{"formula": "rock-salt barium sulfide", "expt.": "highest zone-centre phonon 150 cm⁻¹ (infrared reflection TO mode)", "xc": "PBEsol", "remark": "without LO-TO splitting", "top zone-centre optical mode [cm⁻¹]": 147}
{"formula": "aluminum", "case": "at p = 9 GPa", "expt.": "Al (Fm-3m) at ambient pressure: volume 16.41 Å³/atom (diffraction)", "xc": "PBE", "V/N [A^3/atom]": 15.0}
{"formula": "Fr2NaSbI6", "sg": "I4/m", "xc": "r2SCAN+rVV10", "calculated direct band gap [eV]": 2.48}
{"formula": "1T-lithium titanium disulfide", "xc": "r2SCAN", "remark": "the magnetic order is undecided", "magnetic moment [μB per atom]": 0.22}
{"formula": "LaB3N4", "sg": "P-6m2", "xc": "r2SCAN", "ε_∞": 4.99, "lowest optical phonon frequency ω_opt(Γ) [cm⁻¹]": 196, "maximum zone-center phonon frequency with LO-TO splitting [cm⁻¹]": 1403, "mean infrared-active phonon frequency [cm⁻¹]": 237}
{"formula": "lead selenide", "sg": "Cmcm", "case": "sheet, 2L", "xc": "optB88-vdW", "cleavage energy E_cl [J/m2]": 0.46}
{"formula": "Ca4SbAsO", "sg": "P4/nmm", "xc": "r2SCAN+rVV10", "V/N [A^3/atom]": 23.9}
{"formula": "KPtB", "sg": "Cmce", "xc": "r2SCAN", "V/N [A^3/atom]": 21.7}
{"formula": "Rb2NbVO6", "sg": "C222_1", "xc": "r2SCAN", "calculated band-gap energy [eV]": 3.34}
{"formula": "GdCoP", "sg": "I41md", "xc": "r2SCAN", "D_calc [g/cm3]": 7.96, "energy relative to the most stable decomposition products [meV per atom]": 151, "atomization energy per atom [eV per atom]": 5.09, "N(E_F) [per eV per atom]": 0.60}
{"formula": "CrB-type niobium monoboride", "case": "uniaxial [010] strain of +1%", "expt.": "unstrained NbB (Cmcm): volume 11.39 Å³/atom (diffraction)", "xc": "SevenNet-0 (machine-learned potential)", "V/N [A^3/atom]": 11.6}
{"formula": "thallium tetrafluoroaluminate", "sg": "P4/mmm", "expt.": "density 6.09 g/cm³ (tetragonal)", "xc": "r2SCAN", "D_calc [g/cm3]": 6.06, "energy relative to the most stable decomposition products [meV per atom]": 7}